DFT results

| compound | symmetry | case | measured | theory | remark | result |
|---|---|---|---|---|---|---|
| In₃Ir₂RhY₃ | P6̄2m | - | - | r²SCAN | - | energy above hull 0.0 meV/atom; cohesive energy 5.19 eV/atom; states at Fermi level 0.61 per eV per atom; unenhanced Sommerfeld coefficient 12.96 mJ/(mol K²); density 9.59 g/cm³; formation energy with spin-orbit coupling -0.816 eV/atom |
| Ba4AgBi | C2/c | - | - | r²SCAN | - | energy above hull 81 meV/atom; cohesive energy 2.73 eV/atom; states at Fermi level 0.70 per eV per atom; unenhanced Sommerfeld coefficient 9.90 mJ/(mol K²); density 5.03 g/cm³; formation energy with spin-orbit coupling -0.511 eV/atom |
| amorphous Mg₀.₇Cu₀.₂₁Au₀.₀₉ | - | - | - | r²SCAN | a learned potential made the glass | vibrational entropy at 300 K 4.05 k_B per atom; zero-point energy 32.5 meV/atom |
| AgCuPuS₃ | P1̄ | - | - | r²SCAN | - | energy above hull 41 meV/atom; cohesive energy 4.13 eV/atom; states at Fermi level 0.39 per eV per atom; unenhanced Sommerfeld coefficient 5.46 mJ/(mol K²); density 5.82 g/cm³; formation energy with spin-orbit coupling -0.992 eV/atom |
| Cu₃ScTe₄ | P4̄3m | - | - | r2SCAN+rVV10 | - | energy above hull 116 meV/atom; cohesive energy 3.71 eV/atom; states at Fermi level 0.89 per eV per atom; unenhanced Sommerfeld coefficient 16.88 mJ/(mol K²); density 6.13 g/cm³; formation energy with spin-orbit coupling -0.386 eV/atom |
| Ba2TiNbO6 | P4/mmm | - | - | PBEsol+DMFT | - | electronic heat capacity coefficient γ 7.04 mJ/(mol K²) |
| amorphous Se₀.₃₇Ge₀.₃₄As₀.₂₉ | - | - | - | r2SCAN+rVV10 | a learned potential made the glass | vibrational entropy at 300 K 4.64 k_B per atom; zero-point energy 28.1 meV/atom |
| HfPd₂Zn | I4/mmm | - | - | r²SCAN | - | energy above hull 0.0 meV/atom; cohesive energy 4.71 eV/atom; states at Fermi level 0.27 per eV per atom; unenhanced Sommerfeld coefficient 2.56 mJ/(mol K²); density 12.03 g/cm³; formation energy with spin-orbit coupling -0.700 eV/atom |
| lithium holmium tetraphosphate (LiHoP4O12) | C2/c | - | - | r²SCAN | - | isochoric heat capacity (50 K) 41 J/(mol K); isochoric heat capacity (100 K) 108 J/(mol K); isochoric heat capacity (200 K) 212 J/(mol K); isochoric heat capacity (298 K) 279 J/(mol K); isochoric heat capacity (600 K) 380 J/(mol K); isochoric heat capacity (1000 K) 419 J/(mol K) |
| Ti2PtAl3 | P63/mmc | (10-10) surface, 4.5 Å film | - | PBEsol+DMFT | - | electronic heat capacity coefficient γ 29.610 mJ/(mol K²) |
| manganese monogermanide (MnGe) | P2₁3 | - | Sommerfeld coefficient = 16 mJ/(mol K²) | PBEsol+DMFT | - | electronic heat capacity coefficient γ 19.876 mJ/(mol K²) |
| CoH₅La | Immm | - | - | PBEsol+DMFT | - | electronic heat capacity coefficient γ 3.493 mJ/(mol K²) |